DFT-r2SCAN run on K2Cd2SnP (space group P4mm) finished: phonon contribution to the resistivity at T = 300 K along the best-conducting axis = 23.07 micro-ohm cm, maximum-to-minimum directional resistivity ratio = 59.17, phonon-limited resistivity at 77 K from the Ziman formula (r2SCAN) = 7.61 micro-ohm cm, phonon-limited temperature coefficient of resistivity α (r2SCAN, 300 K) = 0.34 % per K, Drude relaxation time at 300 K (r2SCAN) = 12.2 fs, unscreened plasma frequency ω_p from the r²SCAN functional = 3.42 eV
the learned potential PET-MAD (on structures that it relaxed and DFT didn't) run on LaF₃ (space group P-3c1, #165), ion: F, by: vacancy finished: F vacancy migration barrier from a machine-learned potential = 0.27 eV, F vacancy migration barrier for 3D diffusion (machine-learning potential) = 0.30 eV
r²SCAN run on niobium-doped MoS₂ with a dopant concentration of 10^19.8 cm⁻³, grown at 1100 °C and anion share 0.95 (remark: in holes, at the solubility limit) finished: log₁₀(doping limit/cm⁻³) = 20.81
PET-OMAD-S (machine-learned potential) run on SnGeSe4 (space group I-4) finished: lowest zone-center optical phonon frequency (negative if imaginary) = 43.27 cm-1
DFT-r2SCAN run on Ti₂Cu₂In (space group P4/mbm, #127) finished: mass per unit volume = 7.19 g/cm³, cohesive energy (E_coh) = 4.10 eV atom⁻¹, density of states at the Fermi level = 0.25 per eV per atom
PBEsol, quasi-harmonic to first order run on TiP2 (space group P4/nmm) finished: PBEsol coefficient of linear thermal expansion (CLTE) at 300 K, averaged over the three axes = 10.1 10⁻⁶/K, average linear thermal expansion coefficient from 300 to 1000 K calculated with PBEsol = 11.3 10⁻⁶/K, GGA-PBEsol mean Grüneisen coefficient at 300 K = 1.64
PET-OMAD-S (machine-learned potential) run on LiNO₃ (space group R-3c, #167) finished: atomic volume = 9.5 A^3/atom
r²SCAN+rVV10 run on WVN2 (space group P-6m2) (remark: doubtful: it includes the strain energy of another functional's geometry) finished: formation energy from the elements = -0.94 eV atom⁻¹
r²SCAN+rVV10 run on NaAgBi₂Te₄ (space group Imma, #74) finished: formation energy from the elements = -0.40 eV atom⁻¹
PBEsol with the coupling to phonons run on Ti₂MoH₂ (space group I4/mmm, #139) finished: Sommerfeld constant γ = 13.52 mJ/(mol K²)
DFT-r2SCAN run on Lu₂GeMoO₈ (space group I-4, #82) finished: computed band gap = 2.75 eV
r²SCAN+D3(BJ) run on rock salt NaBr finished: atomic volume = 25.6 A^3/atom [experiment: volume 26.64 Å³/atom (diffraction)]